Calculated properties

crystal & space group & system & functional & result & measured \\
\hline
V4CuRe3As4 & I4mm & - & PBEsol+DMFT & electronic heat capacity coefficient γ 18.28 mJ/(mol K²) & - \\
IrNi5 & No. 12 & -1.6% uniaxial strain along [001] & PBEsol+DMFT & electronic heat capacity coefficient γ 41.478 mJ/(mol K²) & - \\
Pd & Fm-3m & - & r2SCAN meta-GGA & volume at 300 K 15.15 Å³/atom; density at 300 K 11.66 g/cm³; static bulk modulus 181 GPa; bulk modulus at 0 K 178 GPa; bulk modulus at 300 K 171 GPa; heat capacity at constant pressure at 300 K 25.6 J/(mol K) & volume = 14.75 Å³/atom (diffraction), density = 12.02 g/cm³ (at STP), bulk modulus = 193 GPa (compressibility), heat capacity = 25.9 J/(mol K) (273 to 373 K, 99.5% purity) \\
CoPt5 & No. 12 & - & r2SCAN meta-GGA & energy above hull 31 meV/atom; cohesive energy 5.59 eV/atom; states at Fermi level 1.01 per eV per atom; unenhanced Sommerfeld coefficient 14.34 mJ/(mol K²); density 19.39 g/cm³; formation energy with spin-orbit coupling -0.059 eV/atom & - \\
LaRhIn & No. 189 & - & r2SCAN meta-GGA & isochoric heat capacity (50 K) 42.0 J/(mol K); isochoric heat capacity (100 K) 63.3 J/(mol K); isochoric heat capacity (200 K) 71.7 J/(mol K); isochoric heat capacity (298 K) 73.2 J/(mol K); isochoric heat capacity (600 K) 74.4 J/(mol K); isochoric heat capacity (1000 K) 74.7 J/(mol K) & - \\
La2Pt4CuGa3 & No. 115 & - & r2SCAN meta-GGA & energy above hull 14 meV/atom; cohesive energy 5.28 eV/atom; states at Fermi level 0.45 per eV per atom; unenhanced Sommerfeld coefficient 10.6 mJ/(mol K²); density 11.56 g/cm³; formation energy with spin-orbit coupling -0.960 eV/atom & - \\
Tl3Ce2CrSe6 & No. 12 & - & r2SCAN+rVV10 & energy above hull 61 meV/atom; cohesive energy 4.21 eV/atom; states at Fermi level 0.49 per eV per atom; unenhanced Sommerfeld coefficient 13.8 mJ/(mol K²); density 6.95 g/cm³; formation energy with spin-orbit coupling -1.194 eV/atom & - \\
Co2SbTe2 & No. 194 & - & r2SCAN+rVV10 & energy above hull 69 meV/atom; cohesive energy 3.67 eV/atom; states at Fermi level 0.50 per eV per atom; unenhanced Sommerfeld coefficient 5.90 mJ/(mol K²); density 8.13 g/cm³; formation energy with spin-orbit coupling -0.108 eV/atom & - \\